Simulation summary

[r2SCAN] ZrAgZn (space group P63/mmc): (ρλ)_max (worst transport axis) = 35.2 ×10⁻¹⁶ Ω m²
[r²SCAN + SOC] trigonal Bi4SnS7 (space group P-3m1), holes (remark: The undoped crystal's own electrons and holes change the coefficient by 10 μV/K or more up to 10¹⁸ per cm³ at 300 K, up to 10²⁰ at 600 K and up to 10²⁰ at 900 K, and the second set's often at heavier doping and lower temperature too. Those values, of which some even have their sign reversed, hang on the gap, and on giving electrons and holes the same relaxation time. r2SCAN usually makes a gap too narrow. HSE06 gives these bands a gap of 0.50 eV): thermoelectric power at 300 K and a carrier density of 1e+18 cm⁻³ = 395 μV K⁻¹, thermoelectric power at 300 K and a carrier density of 1e+19 cm⁻³ = 478 μV K⁻¹, thermoelectric power at 300 K and a carrier density of 1e+20 cm⁻³ = 290 μV K⁻¹, thermoelectric power at 300 K and a carrier density of 1e+21 cm⁻³ = 117 μV K⁻¹
[r2SCAN] Heusler Ni2MnIn: total magnetic moment per atom = 1.2 Bohr magnetons per atom; vs measured: saturation moment per atom 1.085 μB (low-temperature magnetization)
[r²SCAN+rVV10] monoclinic KBeInF4 (space group P21/m): me*[010] = 0.13 m0, electron m* (∥ a) = 2.0 m0
[HSE06 + SOC] monoclinic Sb2SeS2 (space group C2/m): thermoelectric power of the undoped crystal at 900 K with density-of-states scattering = -345 μV K⁻¹
[r2SCAN] orthorhombic Eu3Ag2In9 (space group Immm): density of states at the Fermi level = 0.29 per eV per atom
[r2SCAN] CsKPb2Bi2 (space group Cm), Sn substituting for Bi, 1 in 12: electronic density of states near the Fermi level (within about 0.4 eV) = 0.164 states/eV per atom
[r2SCAN] monoclinic Sr2AgSn (space group P21/m): calculated VBM–CBM gap = 0.0 eV
[r2SCAN] cubic La4NiIn12 (space group Im-3m): 11 component of the elastic stiffness tensor in Voigt notation = 109 GPa, 12 component of the elastic stiffness tensor in Voigt notation = 37.3 GPa, 44 component of the elastic stiffness tensor in Voigt notation = 40.9 GPa
[r²SCAN + SOC] rock-salt SnTe (space group Fm-3m), electrons (remark: The undoped crystal's own electrons and holes change the coefficient by 10 μV/K or more up to 10¹⁸ per cm³ at 300 K, up to 10¹⁹ at 600 K and up to 10²⁰ at 900 K, and the second set's often at heavier doping and lower temperature too. Those values, of which some even have their sign reversed, hang on the gap, and on giving electrons and holes the same relaxation time. r2SCAN usually makes a gap too narrow. HSE06 gives these bands a gap of 0.06 eV): maximum power factor divided by relaxation time at 300 K with a Seebeck coefficient magnitude of at least 100 μV/K = 25 ×10¹⁰ W/(m K² s)
[r²SCAN+rVV10] rhombohedral PtSn3S8 (space group R-3m): Pt c-axis RMS displacement at 298 K = 0.104 Å, rms displacement of Pt perpendicular to c at 298 K = 0.066 Å, Sn c-axis RMS displacement at 298 K = 0.130 Å, rms displacement of Sn perpendicular to c at 298 K = 0.077 Å, S c-axis RMS displacement at 298 K = 0.111 Å, rms displacement of S perpendicular to c at 298 K = 0.089 Å
[r2SCAN] CaB4O7 (space group Pmn21): heat of formation = -2.8 eV per atom; vs measured: CaB4O7 (P21/c): formation enthalpy -798.8 kcal/mol (single crystal, 298 K)
[r²SCAN+rVV10] triclinic C7H4CuN4O3 (space group P-1): V/N = 11 Å³/atom
[vdW-DF-C09] trigonal Mg2In2Se3Te2 (space group P-3m1): conduction-band effective mass = 0.27 m0
[r2SCAN] monoclinic La3In4Al2 (space group C2/m): incompressibility = 56 GPa
[r²SCAN+rVV10] amorphous In61Zn24W15 oxide (remark: a learned potential made the glass): harmonic cV at 500 K = 0.423 J/g·K, harmonic cV at 600 K = 0.435 J/g·K
[r2SCAN] PbMg4S3Se2 (space group C2/m): conduction-band effective mass = 0.51 m0
[r²SCAN+rVV10] rhombohedral Sr3CaI8 (space group R-3m): m* of holes parallel to the (001) plane = 1.8 m0, mh* (∥ c) = 0.49 m0
[r²SCAN with HSE06 band edges] trigonal Mg2ZnO3 (space group P-3m1), oxygen self-interstitial (O_i), in the growth that favours it most: formation energy at the VBM for charge state 0 = 3.46 eV, formation energy at the VBM for charge state -1 = 7.64 eV, formation energy at the VBM for charge state -2 = 11.55 eV
[r²SCAN+rVV10] Ge33.33Se66.67 glass (remark: a learned potential made the glass): mean Born effective charge (BEC) on germanium atoms = 2.36 e, mean Born effective charge (BEC) on selenium atoms = -1.18 e
[r²SCAN+rVV10] monoclinic Ba2CaIn2P4 (space group C2/m), at 600 K: a-axis lattice thermal conductivity of a single 100 nm grain = 0.78 W/mK, b-axis κph within one 100 nm crystallite = 1.4 W/mK, c-axis κph within one 100 nm crystallite = 0.68 W/mK
[r²SCAN+rVV10] BaSnP2 (space group I-42d): P 3p-band center vs. VBM (occupied states) = -2.46 eV
[r²SCAN+U] spessartine (Mn3Al2Si3O12): average Bader charge of Mn = 1.58 e, average Bader charge of Al = 2.61 e, average Bader charge of Si = 3.31 e, average Bader charge of O = -1.66 e
[r²SCAN+rVV10] triclinic SrMo6Se6 (space group P-1): ρ = 6.45 g/cm3, E_hull (compound itself excluded from the hull) = -2 meV atom⁻¹, cohesive energy = 4.97 eV per atom
[r2SCAN] PdPt6In (space group P4/mmm): interband contribution to ε2 at 0.5 eV = 117, interband contribution to ε2 at 0.75 eV = 70, interband contribution to ε2 at 1 eV = 45, interband contribution to ε2 at 1.25 eV = 36, interband contribution to ε2 at 1.5 eV = 30, interband contribution to ε2 at 2 eV = 20
[r2SCAN] Sc4Rh3Ga (space group P4/mmm): unscreened plasma frequency = 3.77 eV, rms Fermi velocity ⟨v_F²⟩^(1/2) = 5.20 ×10⁵ m/s, bulk resistivity × electron mean free path = 19.0 ×10⁻¹⁶ Ω m², lowest plasma frequency ωp = 3.76 eV, maximum plasma frequency = 3.80 eV, figure of merit ρλ along the optimal transport axis = 18.1 ×10⁻¹⁶ Ω m²
[r2SCAN] RhGeSb (space group P21/c): volume-normalised absorption cross-section of a small spherical particle in water over 400–700 nm = 11 μm²/μm³, volume-normalised absorption cross-section of a small spherical particle in water over 700–1350 nm = 7.3 μm²/μm³
[r2SCAN] tetragonal MgZrZn (space group I4mm) (remark: metallic, and in good metals electrons carry most of the heat): bulk modulus divided by modulus of rigidity = 1.68, longitudinal sound velocity = 5.04 km s⁻¹, transverse sound velocity = 2.90 km s⁻¹, Debye sound velocity vD = 3.22 km s⁻¹, θ_Debye = 358 K, minimum lattice thermal conductivity κ_min = 0.84 W/mK
[r²SCAN + SOC] orthorhombic CaIr2B2 (space group Fddd) (remark: The undoped crystal's own electrons and holes change the coefficient by 10 μV/K or more up to 10²¹ per cm³ at 300 K, up to 10²¹ at 600 K and up to 10²¹ at 900 K, and the second set's often at heavier doping and lower temperature too. Those values hang on the overlap, and on giving electrons and holes the same relaxation time. r2SCAN can close a real gap. HSE06 gives these bands no gap): intrinsic a-axis thermopower at 300 K = -10 μV K⁻¹, intrinsic a-axis thermopower at 600 K = -19 μV K⁻¹, intrinsic a-axis thermopower at 900 K = -30 μV K⁻¹, undoped thermopower at 300 K with ∇T along b = 11 μV K⁻¹, undoped thermopower at 600 K with ∇T along b = 24 μV K⁻¹, undoped thermopower at 900 K with ∇T along b = 34 μV K⁻¹
[r²SCAN+U] trigonal Sr3BiFe2O9 (space group P-3m1): total magnetic moment per atom = 0.0 Bohr magnetons per atom
[r²SCAN + SOC] rhombohedral As2Te2Se (space group R-3m), holes (remark: The undoped crystal's own electrons and holes change the coefficient by 10 μV/K or more up to 10¹⁸ per cm³ at 600 K and up to 10¹⁹ at 900 K, and the second set's often at heavier doping and lower temperature too. Those values, of which some even have their sign reversed, hang on the gap, and on giving electrons and holes the same relaxation time. r2SCAN usually makes a gap too narrow. HSE06 gives these bands a gap of 0.61 eV): thermoelectric power at 900 K and a carrier density of 1e+19 cm⁻³ = 240 μV K⁻¹, thermoelectric power at 900 K and a carrier density of 1e+20 cm⁻³ = 309 μV K⁻¹, thermoelectric power at 900 K and a carrier density of 1e+21 cm⁻³ = 143 μV K⁻¹
[r2SCAN] VPd5Au4 (space group P4/mmm): calculated band-gap energy (incl. SOC) = 0.00 eV